{"formula": "AlB2-type tantalum diboride", "sg": "P6/mmm", "lab value": "resistivity 37 μΩ cm (hexagonal)", "xc": "r2SCAN", "electrical resistivity at 300 K [μΩ·cm]": 11.7}
{"formula": "monoclinic Tc2FeP4", "sg": "C2/m", "xc": "PBEsol", "calculated energy gap [eV]": 0.00}
{"formula": "triclinic Hg3PoF6", "sg": "P1", "xc": "the Bethe-Salpeter equation (on r2SCAN's bands)", "S_1 exciton binding energy (BSE) [eV]": 0.621, "energy separation from S_1 to the first bright excitonic state [meV]": 0.000, "first bright exciton's total oscillator strength [per nm³]": 6.13, "f_osc (first bright exciton, optimal polarization) [per nm³]": 18.4, "singlet–triplet exchange splitting of the lowest exciton [meV]": 656.7}
{"formula": "orthorhombic Cs3LaOBr4", "sg": "Cmmm", "xc": "r2SCAN", "net magnetization [μ_B/atom]": 0.00}
{"formula": "tetragonal tellurium dioxide", "sg": "I41/a", "xc": "r2SCAN+rVV10", "net magnetization [μ_B/atom]": 0.00}
{"formula": "H-lanthanum borate", "sg": "P21/m", "xc": "r2SCAN", "net magnetization [μ_B/atom]": 0.00}
{"formula": "AlTi3N5", "sg": "Cm", "xc": "r2SCAN", "density ρ [g cm⁻³]": 4.19, "E_coh [eV per atom]": 6.18}
{"formula": "L12 Pt3Ni", "sg": "Pm-3m", "case": "(111) surface, d_slab = 4.5 Å", "xc": "PBE", "remark": "not the ground state", "near-Fermi-level density of states (DOS, window half-width ≈ 0.2 eV) [states/eV per atom]": 1.850, "spin polarisation near the Fermi level [%]": -48.35, "largest atomic spin magnetic moment [μ_B]": 0.889}
{"formula": "triclinic Hg2Pd2Se3S", "sg": "P1", "case": "start: r²SCAN", "xc": "G0W0@r2SCAN", "lowest direct E_g^QP (G0W0 from r2SCAN) [eV]": 1.65, "r2SCAN-based G0W0 direct–fundamental gap difference [eV]": 0.48}
{"formula": "RbAlS8", "sg": "I-4", "xc": "r2SCAN+rVV10", "volume [Å^3/atom]": 28.6}
{"formula": "half-Heusler LuPdSb", "case": "(100) surface, another termination", "xc": "r2SCAN+rVV10", "remark": "may be polar", "surface energy [J/m^2]": 1.46}
{"formula": "cubic boron oxide", "sg": "I213", "lab value": "B2O3 (amorphous): density 1.85 g/cm³ (annealed glass); B2O3 (phase not stated): cohesive energy 3145.7 kJ/mol (298.15 K, enthalpy of atomisation at 298 K)", "xc": "PBE", "density ρ [g cm⁻³]": 1.40, "E_coh [eV per atom]": 6.74}
{"formula": "Hg2SnF4", "sg": "I4/m", "xc": "r2SCAN+rVV10", "net magnetization [μ_B/atom]": 0.00}
{"formula": "bcc barium", "case": "under 6 GPa pressure", "xc": "PBEsol", "remark": "doubtful", "⟨v_F⟩ [10⁵ m/s]": 4.650}
{"formula": "FeZrTe", "sg": "F-43m", "xc": "r2SCAN", "heat of formation [eV per atom]": -0.44}
{"formula": "rhombohedral Zr2CSe", "sg": "R-3m", "xc": "PBEsol", "a [Å]": 3.453, "cell parameter along the c axis [Å]": 18.78, "density ρ [g cm⁻³]": 7.025, "mean nearest-neighbour (NN) spacing [Å]": 2.434, "minimum nearest-neighbour distance [Å]": 2.316}
{"formula": "monoclinic cadmium monochloride", "sg": "C2/m", "xc": "derived from perturbation theory for the dielectric response (r2SCAN)", "birefringence in the layer plane": 0.273}
{"formula": "BN", "sg": "P-6m2", "xc": "LDA", "electron effective mass [m_e]": 0.82}
{"formula": "Hf2RuPdSn2", "sg": "P-4m2", "xc": "r2SCAN", "volume [Å^3/atom]": 21.2}
{"formula": "hexagonal KNbS2", "sg": "P63/mmc", "xc": "PET-OMAD-S (machine-learned potential)", "bulk modulus B_0 [GPa]": 75}
{"formula": "tetragonal Hg2GeS4", "sg": "I-4", "xc": "r2SCAN", "net magnetization [μ_B/atom]": 0.00}
{"formula": "NaOsO3", "sg": "R-3c", "xc": "r2SCAN", "density ρ [g cm⁻³]": 7.95, "E_coh [eV per atom]": 4.98}
{"formula": "orthorhombic ZnIn2Cl4", "sg": "Pnma", "xc": "r2SCAN+rVV10", "net magnetization [μ_B/atom]": 0.00}
{"formula": "Pt4CuAl7", "sg": "P-43m", "xc": "r2SCAN", "density ρ [g cm⁻³]": 8.43, "signed distance to the hull of all other phases (positive above) [meV/atom]": 105, "E_coh [eV per atom]": 5.16, "density of states at the Fermi level [per eV per atom]": 0.43}
{"formula": "C", "sg": "Fd-3m", "case": "+2% biaxial strain in the (001) plane", "lab value": "unstrained C (Fd-3m): volume 5.67 Å³/atom (313 K, diffraction)", "xc": "LDA", "volume [Å^3/atom]": 5.7}
{"formula": "Tl2Al2SO3", "sg": "R-3m", "xc": "PBE", "harmonic mean of the directional hole effective masses [m_e]": 0.944}
{"formula": "rhombohedral BiGaO3", "sg": "R3c", "xc": "r2SCANh", "calculated energy gap [eV]": 4.34}
{"formula": "monoclinic iodine pentoxide", "sg": "Cc", "xc": "r2SCAN+D4", "volume [Å^3/atom]": 16.3}
{"formula": "orthorhombic NdMn2SiC", "sg": "Cmcm", "xc": "PBE", "density ρ [g cm⁻³]": 6.73, "signed distance to the hull of all other phases (positive above) [meV/atom]": -45, "density of states at the Fermi level [per eV per atom]": 0.57}
{"formula": "YMgInTe3", "sg": "R3m", "xc": "PBE", "density ρ [g cm⁻³]": 4.87, "signed distance to the hull of all other phases (positive above) [meV/atom]": 25, "E_coh [eV per atom]": 3.48}
{"formula": "monoclinic LiSi2BO6", "sg": "C2", "xc": "r2SCAN", "heat of formation [eV per atom]": -2.82}
{"formula": "B2 AgCd", "case": "uniaxial [111] strain of +1.2%", "xc": "PBEsol", "near-Fermi-level density of states (DOS, window half-width ≈ 0.2 eV) [states/eV per atom]": 0.246, "⟨v_F⟩ [10⁵ m/s]": 15.54, "isotropically averaged Drude plasma energy [eV]": 9.225, "ω_p (basal plane) [eV]": 9.177, "c-axis Drude plasma frequency [eV]": 9.319, "directionally averaged resistivity–mean free path product [10⁻¹⁶ Ω m²]": 8.912}